When Cd2Al2Te5 in P1, #1 is calculated with DFT-r2SCAN, the energy above the convex hull of competing phases is 14 meV/atom. When silicon disulfide in C2, #5 is calculated with DFT-r2SCAN, the mass per unit volume is 1.58 g/cc, the energy above the convex hull of competing phases is 42 meV/atom and the cohesive energy is 4.24 eV atom⁻¹. In experiments on SiS2 (Ibam), the density is 2020 kg/m³ (298 K) and the cohesive energy is 4.21 eV per atom (heats of formation). We ran DFT-r2SCAN on Si: silicon with 3 B added and 4 Si removed, in charge state −2, structure c2391c and found that its ΔE vs. initial structure is -0.28 eV. When ZnBe2CrN4 in Pc, #7 is calculated with DFT-r2SCAN, the net magnetization is 0.0 μB/atom. We ran DFT-r2SCAN on V3NiSb4 in Cmcm, #63 and found that its mean atomic volume is 20 Å^3/atom. When SnPb3O8 in Immm, #71 is calculated with DFT-PBEsol, the mean atomic volume is 14 Å^3/atom. When monoclinic GeAs in C2/m is calculated with DFT-HSE06, the calculated energy band gap is 0.9 eV. In the lab, it shows a band gap of 0.8 eV (monoclinic layered, single crystal, 77 K, scanning tunnelling spectroscopy). When strontium nitrate in Pa-3, #205 is calculated with DFT-HSE06, the calculated smallest direct gap is 5.87 eV.